[r²SCAN] GaAl3N4 (P-43m): mean atoms-in-molecules (AIM) charge on Ga = 1.62 e, mean atoms-in-molecules (AIM) charge on Al = 2.48 e, mean atoms-in-molecules (AIM) charge on N = -2.26 e
[r2SCAN+rVV10] alpha-uranium trioxide (P-3m1, no. 164): mean atomic volume = 12.7 Å^3/atom; vs experimental value: UO3 (Pm-3m): volume = 17.82 Å³/atom (diffraction)
[r²SCAN] zinc-blende ZnSe (F-43m): mean longitudinal optical phonon energy = 31 meV
[HSEsol] rhombohedral Cd2Zn3O5 (R3m, no. 160): calculated direct gap Eg,dir = 1.399 eV; vs experimental value: Cd0.4Zn0.6O (alloy, wurtzite, P63mc): optical gap = 2.95 eV (direct, electrodeposited polycrystalline film, optical transmission)
[SOGGA] tetragonal Sc3Ir2Cu (P4/mmm, no. 123), neutral Ir-on-Sc antisite (14-fold site), 24-atom cell: electronic density of states near the Fermi level (within about 0.4 eV) = 0.491 states/eV per atom
[r²SCAN] tetragonal Zr3Zn2In (P4/mmm, no. 123): L* value = 76, a* value = 1, yellowness (b*) = 0.00, chroma C* = 1
[r²SCAN] orthorhombic HfCuAu2 (Pmmn, no. 59): Hf 5d projected DOS at the Fermi level (states/eV per Hf atom) = 0.87, Cu 3d projected DOS at the Fermi level (states/eV per Cu atom) = 0.075, Au 5d projected DOS at the Fermi level (states/eV per Au atom) = 0.089
[r²SCAN] triclinic ZrTi2O6 (P1, no. 1) (remark: signs depend on the cell's orientation): 53 component of the linear electro-optic tensor r = -0.16 pm/V, 62 component of the linear electro-optic tensor r = -0.14 pm/V, 43 component of the linear electro-optic tensor r = 0.12 pm/V, 32 component of the linear electro-optic tensor r = -0.11 pm/V, 22 component of the linear electro-optic tensor r = -0.03 pm/V, 42 component of the linear electro-optic tensor r = -0.02 pm/V